| crystal | space group | case | observed | functional | remark | result |
|---|---|---|---|---|---|---|
| Al3Sc(111)/W2B(101) (CuAl2 structure) | - | - | - | r2SCAN+rVV10 | - | work of separation (WoS) 3.85 J m-2; Wad (capped at 2γ_metal) 3.00 J m-2; θc 0 deg; interface distance d_int 1.87 Å |
| orthorhombic LaBiTe | Pnma | - | - | r2SCAN+rVV10 shifted to the HSE06 gap | - | RI (long-wavelength limit) 4.04; electronic contribution to the dielectric constant 16.3; 589 nm refractive index 4.84; Δn (long-wavelength limit) 0.599; birefringence value (Δn) at λ = 589 nm 1.398; direct absorption edge (α = 1 μm⁻¹) 1.06 eV |
| tetragonal Cu2AuZn | P4/mmm | - | - | DFT-r2SCAN | - | imaginary part of the interband dielectric function at 3 eV 11; imaginary part of the interband dielectric function at 5 eV 4.9 |
| tetragonal Sc5Sb4As | I4/mmm | - | - | DFT-HSE06 | - | calculated energy gap 0.0 eV |
| K2PtSeS | C2/c | - | - | PET-OMat-S (machine-learned potential) | - | average volume per atom 27 Å^3/atom |
| Ba2CuZnO2Se2 | P3m1 | - | - | DFT-r2SCAN | - | 298 K rms displacement ⟨u_c²⟩^(1/2) of oxygen atoms 0.116 Å; √⟨u_⊥c²⟩ of O at 298 K 0.114 Å; 298 K rms displacement ⟨u_c²⟩^(1/2) of selenium atoms 0.112 Å; √⟨u_⊥c²⟩ of Se at 298 K 0.100 Å |
| Mo3ReBe8 | P3m1 | - | - | DFT-r2SCAN | - | C_abs/V of a small sphere in water (400–700 nm) 10 μm²/μm³; C_abs/V of a small sphere in water (700–1350 nm) 3.9 μm²/μm³ |
| Mg2Rh3In | P4/mmm | - | - | DFT-r2SCAN | - | hyperbolic spectral bandwidth Δ(ħω) 0.00 eV; average interband contribution to Im(ε) in the 800–2500 nm range 19 |
| CdAlSbTe | R3m | Pm on Cd's site | - | r2SCAN+rVV10 with HSE06 band edges | further charges may be stable | zero-phonon line for hole capture in charge state -1 1.60 eV; dFC (hole capture, initial charge state -1) 0.58 eV; PL peak position for radiative hole capture by the -1 charge state 1.01 eV; emission FWHM at 300 K for hole capture in charge state -1 0.41 eV |
| tetragonal tungsten disilicide | - | - | volume = 13.48 Å³/atom (diffraction) | MACE-MPA-0 (a learned potential that was trained on PBE), at its own relaxed structure and not DFT's | - | average volume per atom 14 Å^3/atom |
| tetragonal Sr2NiPdN | P4/mmm | - | - | DFT-r2SCAN | - | per-atom electron population of the occupied Ni(3d) states 8.7; EF-referenced center of mass of the occupied Ni 3d partial DOS -2.22 eV; per-atom electron population of the occupied Pd(4d) states 9.7; EF-referenced center of mass of the occupied Pd 4d partial DOS -2.24 eV; per-atom electron population of the occupied N(2p) states 4.5; EF-referenced center of mass of the occupied N 2p partial DOS -3.96 eV |
| monoclinic C9H16N2O6 | Cc | - | - | DFT-HSE06 | - | calculated energy gap 6.5 eV |
| orthorhombic Ti3Ta2MoB4 | Amm2 | - | - | DFT-r2SCAN | - | calculated electronic band gap Eg with SOC included 0.00 eV |
| HfO2 | Pca21 | La on Hf's site next to a vacancy of O | - | DFT-r2SCAN | - | pairing energy (positive if bound) for La(Hf)^{0} + V(O)^{2+} → (La(Hf)-V(O))^{2+} 1.02 eV; pairing energy (positive if bound) for La(Hf)^{-} + V(O)^{2+} → (La(Hf)-V(O))^{+} 1.37 eV; pairing energy (positive if bound) for La(Hf)^{-} + V(O)^{+} → (La(Hf)-V(O))^{0} 1.16 eV; pairing energy (positive if bound) for La(Hf)^{-} + V(O)^{0} → (La(Hf)-V(O))^{-} 0.40 eV; pairing energy (positive if bound) for La(Hf)^{-} + V(O)^{2-} → (La(Hf)-V(O))^{3-} 0.46 eV |
| triclinic C13H7CdNO5 | P-1 | - | - | r2SCAN+rVV10 | - | exfoliation energy 19.5 meV/Å^2; energy of exfoliation 31 meV/atom; monolayer ionization energy 6.22 eV; monolayer electron affinity 2.80 eV; monolayer thickness between outermost atomic centers 7.71 Å |
| orthorhombic BiIn2Se4 | Imma | - | - | r2SCAN+rVV10 | - | imaginary part of the interband dielectric function at 0.5 eV 6.7; imaginary part of the interband dielectric function at 0.75 eV 3.0; imaginary part of the interband dielectric function at 1 eV 1.3; imaginary part of the interband dielectric function at 1.25 eV 1.2; imaginary part of the interband dielectric function at 1.5 eV 2.0; imaginary part of the interband dielectric function at 2 eV 3.5 |